Q: What does r²SCAN give for Fe3Sb [I4/mmm]?
A: The largest atomic magnetic moment is 2.82 μ_B, the Js is 1.65 T, the absolute value of the spin polarization at EF is 43 % and the energy change from FM to the most stable non-FM ordering is 84.6 meV per magnetic atom.

Q: What does r2SCAN+D3(BJ) give for CdHgSSe [P3m1]?
A: The electron effective mass is 0.04 m_0.

Task: estimate the rev-vdW-DF2 result for an isolated sheet of WMoO6 (tungsten molybdenum oxide) [Pm] (1L).
Answer: energy of cleavage 0.30 J m⁻²

Q: What does r²SCAN give for NaPt2Bi3 [R3m]?
A: The heat of formation is -0.28 eV per atom.

Q: What does GGA-PBEsol give for CoNiSi (cobalt nickel silicide) [F-43m] (remark: doubtful)?
A: The largest on-site spin moment is 0.973 μ_B.

Task: estimate the GGA-PBEsol result for CdZnSiO4 [I212121].
Answer: electron effective mass 0.31 m_0

Task: estimate the HSE result for ScAlSi2O7 [C2].
Answer: theoretical E_gap 6.59 eV

Q: What does HSE give for Na2PtS2 (sodium platinum sulfide) [C2/m]?
A: The theoretical direct gap Eg^dir is 2.84 eV.

Q: What does r²SCAN give for SrCO3 (strontium carbonate) [Ama2]?
A: The volume per atom is 14.0 Å3/atom.
Measurements on SrCO3 (Pnma) find a volume of 12.95 Å³/atom (diffraction).

Q: What does r²SCAN give for the Mg-Hg-In compound MgHgIn [Pnma]?
A: The width of the hyperbolic energy window is 0.00 eV, the chroma in the L*a*b* color space is 1, the lightness in CIE L*a*b* colour space is 92, the a* is 0.00, the b* is -1 and the plasma energy (minimum over polarisation directions) is 5.80 eV.

Task: estimate the r²SCAN result for K2NaGaP2 [Ibam] (remark: without LO-TO splitting).
Answer: highest optical phonon frequency at Γ 288 1/cm

Q: What does r²SCAN give for Ba5Hf3Sb2O15 [C2/m]?
A: The theoretical Kane energy at the minimum direct band gap is 0.04 eV.

Task: estimate the PBE+D3 result for zinc-blende AlAs [F-43m] (+1.6% uniaxial strain along [001]).
Answer: frequency of the lowest Γ-point optical mode (negative values denote imaginary frequencies) 348.1 1/cm

Q: What does PBEsol+DMFT at 600 K give for alpha-NaMnO2 [C2/m] (double counting: following, kelvin: 600)?
A: The magnetic-ion share of the DMFT DOS at the gap edge where that share is smaller (0 if gapless or if a wide band sets the gap) is 54 % and the average long-lived magnetic moment of the Mn atoms from DMFT is 3.9 μ_B.

Task: estimate the PET-OMAD-S (machine-learned potential) result for rhombohedral germanium(II) telluride.
Answer: volume per atom 26.1 Å3/atom
When GeTe (Fm-3m) is measured, the volume is 26.81 Å³/atom (diffraction).

Task: estimate the Boltzmann transport at a constant relaxation time (r2SCAN's bands fitted to HSE06's, with spin-orbit coupling) result for Pb3Te2Br2 [C2/m].
Answer: power factor S²σ at optimal electron doping at 600 K for a relaxation time of 10 fs 10.1 μW/(cm K²), best-axis power factor S²σ at optimal electron doping at 600 K for a relaxation time of 10 fs 27.7 μW/(cm K²), peak thermoelectric power factor (PF) for holes at 600 K with a constant relaxation time of 10 fs 13.6 μW/(cm K²), (S²σ)_max for hole doping along the highest-PF axis (CRTA, τ = 10 fs, T = 600 K) 31.1 μW/(cm K²), inertial (conductivity) effective mass at 600 K with 10²⁰ electrons/cm³ 0.27 m_0 and Seebeck coefficient at 600 K and an electron concentration of 10²⁰ cm⁻³ in the constant relaxation time approximation -97 uV/K